Simulation summary

[DFT-r2SCAN] CaTlN (space group No. 129): lowest zone-centre optic mode frequency (negative when imaginary) = 76.88 cm^-1, directionally averaged linear coefficient of thermal expansion (CTE) at room temperature = 15.96 10⁻⁶/K, thermodynamic Grüneisen parameter γ_th at room temperature = 1.596, C_p at room temperature = 69.09 J/(mol K), third-law entropy at 298.15 K = 97.71 J/(mol K)
[DFT-PBEsol] AgAlO2 (space group P63/mmc): lowest zone-centre optic mode frequency (negative when imaginary) = 50.86 cm^-1, directionally averaged linear coefficient of thermal expansion (CTE) at room temperature = 7.180 10⁻⁶/K, CTE perpendicular to c at room temperature = 9.051 10⁻⁶/K, linear thermal expansion coefficient parallel to the c axis at room temperature = 3.439 10⁻⁶/K, thermodynamic Grüneisen parameter γ_th at room temperature = 1.301, C_p at room temperature = 74.28 J/(mol K)
[DFT-PBEsol] MgS2 (space group Pnnm): lowest zone-centre optic mode frequency (negative when imaginary) = 76.76 cm^-1, average ε_∞ = 5.683, directionally averaged linear coefficient of thermal expansion (CTE) at room temperature = 9.521 10⁻⁶/K, thermodynamic Grüneisen parameter γ_th at room temperature = 0.947, C_p at room temperature = 66.39 J/(mol K), third-law entropy at 298.15 K = 76.86 J/(mol K)
[DFT-r2SCAN] In₂GaAlP₄ (space group No. 115): lowest zone-centre optic mode frequency (negative when imaginary) = 65.54 cm^-1, directionally averaged linear coefficient of thermal expansion (CTE) at room temperature = 4.636 10⁻⁶/K, thermodynamic Grüneisen parameter γ_th at room temperature = 0.684, C_p at room temperature = 175.52 J/(mol K), third-law entropy at 298.15 K = 217.68 J/(mol K)
[DFT-r2SCAN] HfPb₂GeO₈ (space group No. 35): lowest zone-centre optic mode frequency (negative when imaginary) = 71.83 cm^-1, directionally averaged linear coefficient of thermal expansion (CTE) at room temperature = 4.056 10⁻⁶/K, thermodynamic Grüneisen parameter γ_th at room temperature = 0.873, C_p at room temperature = 232.8 J/(mol K), third-law entropy at 298.15 K = 244.4 J/(mol K)
[PET-OMAD-S (machine-learned potential)] W₃Mo (space group No. 223): lowest zone-centre optic mode frequency (negative when imaginary) = 108.9 cm^-1, directionally averaged linear coefficient of thermal expansion (CTE) at room temperature = 4.824 10⁻⁶/K, thermodynamic Grüneisen parameter γ_th at room temperature = 1.721, C_p at room temperature = 95.08 J/(mol K), third-law entropy at 298.15 K = 132.52 J/(mol K)
[DFT-r2SCAN] A15 Nb₃Rh: lowest zone-centre optic mode frequency (negative when imaginary) = 110.5 cm^-1, directionally averaged linear coefficient of thermal expansion (CTE) at room temperature = 5.633 10⁻⁶/K, thermodynamic Grüneisen parameter γ_th at room temperature = 1.540, C_p at room temperature = 97.28 J/(mol K), third-law entropy at 298.15 K = 132.36 J/(mol K)
[PET-OMAD-S (machine-learned potential)] tetragonal ZrOS: lowest zone-centre optic mode frequency (negative when imaginary) = 163.2 cm^-1, directionally averaged linear coefficient of thermal expansion (CTE) at room temperature = 7.751 10⁻⁶/K, CTE perpendicular to c at room temperature = 8.845 10⁻⁶/K, linear thermal expansion coefficient parallel to the c axis at room temperature = 5.562 10⁻⁶/K, thermodynamic Grüneisen parameter γ_th at room temperature = 1.623, C_p at room temperature = 61.83 J/(mol K)
[DFT-PBEsol] Sr₂PtPd (space group No. 225): lowest zone-centre optic mode frequency (negative when imaginary) = 58.45 cm^-1, directionally averaged linear coefficient of thermal expansion (CTE) at room temperature = 16.62 10⁻⁶/K, thermodynamic Grüneisen parameter γ_th at room temperature = 1.697, C_p at room temperature = 101.08 J/(mol K), third-law entropy at 298.15 K = 197.28 J/(mol K)
[PET-OMAD-S (machine-learned potential)] NiGe (space group No. 198): lowest zone-centre optic mode frequency (negative when imaginary) = 86.96 cm^-1, directionally averaged linear coefficient of thermal expansion (CTE) at room temperature = 17.62 10⁻⁶/K, thermodynamic Grüneisen parameter γ_th at room temperature = 2.436, C_p at room temperature = 49.34 J/(mol K), third-law entropy at 298.15 K = 70.66 J/(mol K)
[DFT-PBEsol] PtSi (space group P4/nmm): lowest zone-centre optic mode frequency (negative when imaginary) = 99.22 cm^-1, directionally averaged linear coefficient of thermal expansion (CTE) at room temperature = 9.784 10⁻⁶/K, CTE perpendicular to c at room temperature = 11.42 10⁻⁶/K, linear thermal expansion coefficient parallel to the c axis at room temperature = 6.520 10⁻⁶/K, thermodynamic Grüneisen parameter γ_th at room temperature = 2.224, C_p at room temperature = 46.30 J/(mol K) [lab value: PtSi (Pnma): linear thermal expansion coefficient = 14 10⁻⁶/K (298 K), linear thermal expansion coefficient = 12.9 10⁻⁶/K (along c, from room temperature to about 950 K, by x-ray diffraction, on a powder)]
[DFT-PBEsol] Al₃BP₂As₂ (space group No. 25): lowest zone-centre optic mode frequency (negative when imaginary) = 71.16 cm^-1, directionally averaged linear coefficient of thermal expansion (CTE) at room temperature = 3.588 10⁻⁶/K, thermodynamic Grüneisen parameter γ_th at room temperature = 0.540, C_p at room temperature = 165.44 J/(mol K), third-law entropy at 298.15 K = 180.00 J/(mol K)
[DFT-PBEsol] CdIn2SiO6 (space group R-3): lowest zone-centre optic mode frequency (negative when imaginary) = 97.19 cm^-1, average ε_∞ = 4.803, directionally averaged linear coefficient of thermal expansion (CTE) at room temperature = 4.580 10⁻⁶/K, thermodynamic Grüneisen parameter γ_th at room temperature = 0.772, C_p at room temperature = 190.4 J/(mol K), third-law entropy at 298.15 K = 196.6 J/(mol K)
[DFT-PBEsol] SnGe₃O₈ (space group No. 65): lowest zone-centre optic mode frequency (negative when imaginary) = 129.0 cm^-1, directionally averaged linear coefficient of thermal expansion (CTE) at room temperature = 5.364 10⁻⁶/K, thermodynamic Grüneisen parameter γ_th at room temperature = 1.158, C_p at room temperature = 215.4 J/(mol K), third-law entropy at 298.15 K = 184.6 J/(mol K)
[PET-OMAD-S (machine-learned potential)] MgAg2Te2 (space group P-3m1): lowest zone-centre optic mode frequency (negative when imaginary) = 66.81 cm^-1, directionally averaged linear coefficient of thermal expansion (CTE) at room temperature = 19.54 10⁻⁶/K, CTE perpendicular to c at room temperature = 25.98 10⁻⁶/K, linear thermal expansion coefficient parallel to the c axis at room temperature = 6.682 10⁻⁶/K, thermodynamic Grüneisen parameter γ_th at room temperature = 1.912, C_p at room temperature = 125.85 J/(mol K)
[PET-OMAD-S (machine-learned potential)] half-Heusler VCoGe: lowest zone-centre optic mode frequency (negative when imaginary) = 256.0 cm^-1, directionally averaged linear coefficient of thermal expansion (CTE) at room temperature = 8.961 10⁻⁶/K, thermodynamic Grüneisen parameter γ_th at room temperature = 1.750, C_p at room temperature = 67.83 J/(mol K), third-law entropy at 298.15 K = 74.16 J/(mol K)
[PET-OMAD-S (machine-learned potential)] BaAg₂Te₂ (space group No. 139): lowest zone-centre optic mode frequency (negative when imaginary) = 54.24 cm^-1, directionally averaged linear coefficient of thermal expansion (CTE) at room temperature = 30.55 10⁻⁶/K, CTE perpendicular to c at room temperature = 41.98 10⁻⁶/K, linear thermal expansion coefficient parallel to the c axis at room temperature = 7.701 10⁻⁶/K, thermodynamic Grüneisen parameter γ_th at room temperature = 2.779, C_p at room temperature = 132.35 J/(mol K)
[DFT-PBEsol] Ag₂CO₃ (space group No. 11), 8 GPa: lowest zone-centre optic mode frequency (negative when imaginary) = 19.46 cm^-1, directionally averaged linear coefficient of thermal expansion (CTE) at room temperature = 9.728 10⁻⁶/K, thermodynamic Grüneisen parameter γ_th at room temperature = 1.109, C_p at room temperature = 106.32 J/(mol K), third-law entropy at 298.15 K = 145.80 J/(mol K) [lab value: Ag2CO3 (P21/m) at ambient pressure: heat capacity = 112.3 J/(mol K) (298 K); Ag2CO3 (monoclinic, P21/m) at ambient pressure: standard entropy = 167 J/(mol K) (298 K)]
[DFT-PBEsol] ScInN₂ (space group No. 164): lowest zone-centre optic mode frequency (negative when imaginary) = 76.94 cm^-1, directionally averaged linear coefficient of thermal expansion (CTE) at room temperature = 9.639 10⁻⁶/K, thermodynamic Grüneisen parameter γ_th at room temperature = 2.007, C_p at room temperature = 82.24 J/(mol K), third-law entropy at 298.15 K = 83.36 J/(mol K)
[DFT-PBEsol] BiInSe2 (space group R-3m): lowest zone-centre optic mode frequency (negative when imaginary) = 63.80 cm^-1, directionally averaged linear coefficient of thermal expansion (CTE) at room temperature = 19.14 10⁻⁶/K, thermodynamic Grüneisen parameter γ_th at room temperature = 1.616, C_p at room temperature = 100.84 J/(mol K), third-law entropy at 298.15 K = 194.36 J/(mol K)
[DFT-PBEsol] InAl₅N₆ (space group No. 157): lowest zone-centre optic mode frequency (negative when imaginary) = 168.5 cm^-1, directionally averaged linear coefficient of thermal expansion (CTE) at room temperature = 3.320 10⁻⁶/K, thermodynamic Grüneisen parameter γ_th at room temperature = 0.792, C_p at room temperature = 193.3 J/(mol K), third-law entropy at 298.15 K = 145.9 J/(mol K)
[DFT-r2SCAN] SnSi₉ (space group No. 44): lowest zone-centre optic mode frequency (negative when imaginary) = 82.35 cm^-1, directionally averaged linear coefficient of thermal expansion (CTE) at room temperature = 2.796 10⁻⁶/K, thermodynamic Grüneisen parameter γ_th at room temperature = 0.474, C_p at room temperature = 203.3 J/(mol K), third-law entropy at 298.15 K = 212.3 J/(mol K)
[DFT-r2SCAN] Au₂Ag (space group No. 71): lowest zone-centre optic mode frequency (negative when imaginary) = 64.49 cm^-1, directionally averaged linear coefficient of thermal expansion (CTE) at room temperature = 17.75 10⁻⁶/K, thermodynamic Grüneisen parameter γ_th at room temperature = 3.101, C_p at room temperature = 77.67 J/(mol K), third-law entropy at 298.15 K = 142.29 J/(mol K)
[DFT-PBEsol] Sc₅YN₆ (space group No. 10): lowest zone-centre optic mode frequency (negative when imaginary) = 164.3 cm^-1, directionally averaged linear coefficient of thermal expansion (CTE) at room temperature = 8.240 10⁻⁶/K, thermodynamic Grüneisen parameter γ_th at room temperature = 1.832, C_p at room temperature = 235.1 J/(mol K), third-law entropy at 298.15 K = 197.9 J/(mol K)
[DFT-PBEsol] ZrPd₂Si₂ (space group No. 139): lowest zone-centre optic mode frequency (negative when imaginary) = 75.32 cm^-1, directionally averaged linear coefficient of thermal expansion (CTE) at room temperature = 9.337 10⁻⁶/K, thermodynamic Grüneisen parameter γ_th at room temperature = 2.014, C_p at room temperature = 115.85 J/(mol K), third-law entropy at 298.15 K = 150.30 J/(mol K)
[DFT-r2SCAN] AlNbO₄ (space group No. 109): lowest zone-centre optic mode frequency (negative when imaginary) = 77.75 cm^-1, directionally averaged linear coefficient of thermal expansion (CTE) at room temperature = 6.650 10⁻⁶/K, CTE perpendicular to c at room temperature = 6.909 10⁻⁶/K, linear thermal expansion coefficient parallel to the c axis at room temperature = 6.131 10⁻⁶/K, thermodynamic Grüneisen parameter γ_th at room temperature = 1.590, C_p at room temperature = 107.22 J/(mol K) [lab value: AlNbO4 (C2/m): heat capacity = 98.88 J/(mol K) (polycrystal, 273 K, DSC)]
[DFT-PBEsol] stannite Cu₂CdGeTe₄: lowest zone-centre optic mode frequency (negative when imaginary) = 39.63 cm^-1, directionally averaged linear coefficient of thermal expansion (CTE) at room temperature = 7.608 10⁻⁶/K, thermodynamic Grüneisen parameter γ_th at room temperature = 0.861, C_p at room temperature = 193.76 J/(mol K), third-law entropy at 298.15 K = 339.12 J/(mol K)
[DFT-PBEsol] BAl2N3 (space group Cmc21): lowest zone-centre optic mode frequency (negative when imaginary) = 267.5 cm^-1, directionally averaged linear coefficient of thermal expansion (CTE) at room temperature = 2.683 10⁻⁶/K, thermodynamic Grüneisen parameter γ_th at room temperature = 0.766, C_p at room temperature = 81.30 J/(mol K), third-law entropy at 298.15 K = 49.164 J/(mol K)
[DFT-PBEsol] ZrSnO₄ (space group No. 14): lowest zone-centre optic mode frequency (negative when imaginary) = 89.35 cm^-1, directionally averaged linear coefficient of thermal expansion (CTE) at room temperature = 2.690 10⁻⁶/K, thermodynamic Grüneisen parameter γ_th at room temperature = 0.622, C_p at room temperature = 115.62 J/(mol K), third-law entropy at 298.15 K = 114.72 J/(mol K)
[DFT-PBEsol] ZrPd (space group No. 63): lowest zone-centre optic mode frequency (negative when imaginary) = 106.2 cm^-1, directionally averaged linear coefficient of thermal expansion (CTE) at room temperature = 7.679 10⁻⁶/K, thermodynamic Grüneisen parameter γ_th at room temperature = 1.508, C_p at room temperature = 49.72 J/(mol K), third-law entropy at 298.15 K = 78.08 J/(mol K)
[DFT-r2SCAN] Ti₆In₂O (space group No. 225): lowest zone-centre optic mode frequency (negative when imaginary) = 117.5 cm^-1, directionally averaged linear coefficient of thermal expansion (CTE) at room temperature = 8.342 10⁻⁶/K, thermodynamic Grüneisen parameter γ_th at room temperature = 1.465, C_p at room temperature = 204.66 J/(mol K), third-law entropy at 298.15 K = 240.57 J/(mol K)
[DFT-PBEsol] Al5P4As (space group I-4m2): lowest zone-centre optic mode frequency (negative when imaginary) = 84.12 cm^-1, average ε_∞ = 8.558, directionally averaged linear coefficient of thermal expansion (CTE) at room temperature = 2.501 10⁻⁶/K, thermodynamic Grüneisen parameter γ_th at room temperature = 0.379, C_p at room temperature = 209.5 J/(mol K), third-law entropy at 298.15 K = 232.7 J/(mol K)